Simulation summary

We ran PBEsol+DMFT on strontium palladium nickel antimonide (SrPdNiSb$_2$) (P4/nmm) and found that its electronic heat capacity coefficient γ is 8.350 mJ/(mol K²).
When cobalt aluminum boride (Co$_8$AlB$_3$) (P422) is calculated with PBEsol+DMFT, the electronic heat capacity coefficient γ is 117.47 mJ/(mol K²).
When Co3Cu3Sn2 (Pmmm) (-1% uniaxial strain along [010]) is calculated with PBEsol+DMFT, the electronic heat capacity coefficient γ is 38.896 mJ/(mol K²).
We ran PBEsol+DMFT on NbNi2Fe (P4/mmm) and found that its electronic heat capacity coefficient γ is 20.788 mJ/(mol K²).
When intermetallic Fe$_4$CoGa$_5$ (P4/mmm) ((001)-plane biaxial strain: -2%) is calculated with PBEsol+DMFT, the electronic heat capacity coefficient γ is 54.87 mJ/(mol K²).
When tetragonal monostrontium ruthenate (SrRuO3) (I4/mcm) is calculated with PBEsol+DMFT, the electronic heat capacity coefficient γ is 39.160 mJ/(mol K²). As measured, SrRuO3 (Pnma) has a Sommerfeld coefficient of 30 mJ/(mol K²) (from 1 to 7 K, by relaxation calorimetry, on a polycrystal).
We ran PBEsol+DMFT on intermetallic NbAu$_2$ (I4/mmm) and found that its electronic heat capacity coefficient γ is 5.013 mJ/(mol K²).
We ran PBEsol+DMFT on CoNiSi2 (Pmm2) (3 + 3 superlattice) and found that its electronic heat capacity coefficient γ is 9.328 mJ/(mol K²).
We ran PBEsol+DMFT on Sn$_2$TiTe$_2$Se$_4$ (C2/m) and found that its electronic heat capacity coefficient γ is 13.824 mJ/(mol K²).
When intermetallic Ti$_5$Zn$_4$Al (P4/mmm) is calculated with PBEsol+DMFT, the electronic heat capacity coefficient γ is 35.62 mJ/(mol K²).
We ran PBEsol+DMFT on intermetallic HfTaNi$_6$ (P-6m2) and found that its electronic heat capacity coefficient γ is 8.512 mJ/(mol K²).
When MoPO5 (#15) (at a pressure of 4 GPa) is calculated with PBEsol+DMFT, the electronic heat capacity coefficient γ is 29.729 mJ/(mol K²).
We ran PBEsol+DMFT on Fe3Ir8 (C2/m) and found that its electronic heat capacity coefficient γ is 54.35 mJ/(mol K²).
We ran PBEsol+DMFT on Mn7Co (R-3m) and found that its electronic heat capacity coefficient γ is 148.64 mJ/(mol K²).
We ran PBEsol+DMFT on Fe$_2$BC$_3$ (Fmm2) and found that its electronic heat capacity coefficient γ is 47.670 mJ/(mol K²).
We ran PBEsol+DMFT on Ti3Co13 (P-6m2) and found that its electronic heat capacity coefficient γ is 129.47 mJ/(mol K²).
We ran PBEsol+DMFT on Mo2GaC MAX phase (P63/mmc) and found that its electronic heat capacity coefficient γ is 6.076 mJ/(mol K²).
When intermetallic Co$_3$IrPt$_8$ (C2/m) is calculated with PBEsol+DMFT, the electronic heat capacity coefficient γ is 145.2 mJ/(mol K²).
We ran PBEsol+DMFT on TiPtS$_2$Se$_2$ (P-3m1) and found that its electronic heat capacity coefficient γ is 1.896 mJ/(mol K²).
When intermetallic NiCoGa$_2$ (P4/mmm) is calculated with PBEsol+DMFT, the electronic heat capacity coefficient γ is 6.640 mJ/(mol K²).
We ran PBEsol+DMFT on Heusler NbNi$_2$Ga (Fm-3m) and found that its electronic heat capacity coefficient γ is 6.084 mJ/(mol K²). Experimentally, it has a Sommerfeld coefficient of 6.48 mJ/(mol K²) (Heusler).
We ran PBEsol+DMFT on intermetallic PtRhCuAl$_3$ (I4/mmm) and found that its electronic heat capacity coefficient γ is 4.866 mJ/(mol K²).
When intermetallic Pd$_3$Co$_2$In$_2$ (C2/m) ((100)-plane biaxial strain: +1.5%) is calculated with PBEsol+DMFT, the electronic heat capacity coefficient γ is 69.118 mJ/(mol K²).
When a (10-10) film of MgIr2Sn2 (about 12 Å thick (on the ordered crystal's own axes), with Ru for the outermost Ir) is calculated with PBEsol+DMFT, the electronic heat capacity coefficient γ is 7.645 mJ/(mol K²).
We ran PBEsol+DMFT on zirconium nickel oxide (Zr$_3$NiO) (Cmcm) (+2.25% (010) biaxial strain, out-of-plane dimension fixed) and found that its electronic heat capacity coefficient γ is 9.410 mJ/(mol K²).
When cobalt silver indium antimonide (CoAgInSb) (Pmn2$_1$) is calculated with PBEsol+DMFT, the electronic heat capacity coefficient γ is 5.252 mJ/(mol K²).
When cobalt molybdenum silicide (Co$_5$MoSi$_4$) (P4/mmm) is calculated with PBEsol+DMFT, the electronic heat capacity coefficient γ is 39.23 mJ/(mol K²).
When RuNiGe$_2$Si$_2$ (R-3m) is calculated with PBEsol+DMFT, the electronic heat capacity coefficient γ is 6.012 mJ/(mol K²).
When the (001) surface of WMo2Si6 (Fmmm) (6.8 Å film) is calculated with PBEsol+DMFT, the electronic heat capacity coefficient γ is 14.121 mJ/(mol K²).
We ran PBEsol+DMFT on intermetallic Ta$_8$Co (I4/mmm) ((001)-plane biaxial strain: -2%) and found that its electronic heat capacity coefficient γ is 17.190 mJ/(mol K²).
We ran PBEsol+DMFT on ordered Ta$_{0.5}$Nb$_{0.5}$Ir$_3$ (P-3m1) (superlattice period 2 + 2) and found that its electronic heat capacity coefficient γ is 3.696 mJ/(mol K²).
We ran PBEsol+DMFT on a (10-10) slab of nickel copper tin antimonide (Ni$_6$Cu$_3$Sn$_2$Sb) (P-3m1) (3.6 Å thin film) and found that its electronic heat capacity coefficient γ is 22.14 mJ/(mol K²).